NaMgAsO₄ in Pnma by r²SCAN → atomic volume 11.9 Å3/atom
In2GeTe in I-42d by r2SCAN+rVV10 → atomic volume 32.2 Å3/atom
Rb2BaLaF8 in I-4m2 by r²SCAN → atomic volume 19.9 Å3/atom
C₄H₆O₂S₂ in P1̄ by PET-MAD-S 1.6+D3(BJ) (machine-learned potential) → atomic volume 10.7 Å3/atom [experimental value: volume = 10.92 Å³/atom (153 K, diffraction)]
BaAlIrO6 in P312 by r²SCAN → atomic volume 14.3 Å3/atom
Ag2LiAsTeSe3 in P1 by PBEsol → atomic volume 24.5 Å3/atom
VSTe in I2₁2₁2₁ by PBEsol → atomic volume 25.5 Å3/atom
Gd₁₀S₁₉ in P4₂/n by r²SCAN → atomic volume 21.0 Å3/atom
Mg₂Cd₃S₂Te₃ in R3m by PBEsol → atomic volume 29.7 Å3/atom
Sn₂SbTe₃ in P3̄m1 by r²SCAN → atomic volume 31.6 Å3/atom
BaAu₄Sn₁₂ in Im3̄ by r²SCAN → atomic volume 26.6 Å3/atom
In2SnSTe2 in P3m1 by r²SCAN → atomic volume 28.8 Å3/atom
Si7Ge9 in P3m1 by HISS+SOC → atomic volume 21.2 Å3/atom
CaYbAsBr in R3m by r2SCAN+rVV10 → atomic volume 26.8 Å3/atom
Ta₃ZrW₂ in P4/mmm, +1% [001] uniaxial strain by LDA → atomic volume 17.3 Å3/atom
Na3WO3F3 in R3 by r2SCAN+D3(BJ) → atomic volume 12.9 Å3/atom
NiAs-type TiTe, pressure: 3 GPa by optB86b-vdW → atomic volume 20.3 Å3/atom [experimental value: TiTe (P63/mmc) at ambient pressure: volume = 20.34 Å³/atom (diffraction)]
MnGe in P213 by SevenNet-0 (machine-learned potential) → atomic volume 13.5 Å3/atom
BaSrZr₂O₆ in Pmma, ordering with Pmma symmetry, 33% of pairs unlike by rigid-ion Morse (force field) → atomic volume 14.5 Å3/atom
In₃Ga₄Sn₂ in P1̄ by r²SCAN → atomic volume 24.0 Å3/atom
Nb4InGaC2 in P-6m2 by r²SCAN → atomic volume 15.1 Å3/atom
Na₂PbNiO₄ in C2/c by r²SCAN → atomic volume 11.8 Å3/atom
Ag3GaI6 in C2 by r²SCAN → atomic volume 38.4 Å3/atom
Si₂C₃ in Imma by GFN1-xTB (tight binding) → atomic volume 11.3 Å3/atom
Sr₃BPO₃ in P6₃/mmc by SevenNet-0 (machine-learned potential) → atomic volume 19.6 Å3/atom [experimental value: volume = 19.02 Å³/atom (diffraction)]
CoNbO₄ in C2/m by r2SCAN+U → atomic volume 11.8 Å3/atom [experimental value: volume = 11.76 Å³/atom (diffraction)]
Ni₃RhAs₄Se₄ in P1 by r²SCAN → atomic volume 17.1 Å3/atom
Y₂Nb₂SiO₉ in C2/m by SevenNet-0 (machine-learned potential) → atomic volume 12.5 Å3/atom
TiPt in P6̄m2, spin-restricted by r²SCAN → atomic volume 15.7 Å3/atom [experimental value: TiPt (Pm-3m): volume = 16.26 Å³/atom (diffraction)]
BaCu₂O₂ in I4₁/amd by optB88-vdW → atomic volume 16.6 Å3/atom [experimental value: volume = 16.48 Å³/atom (diffraction)]
Fe₇Ni in Pmmm, -1.5% equibiaxial strain in (001) by PBEsol → atomic volume 10.8 Å3/atom
ZrSe in P6₃/mmc by r²SCAN → atomic volume 20.0 Å3/atom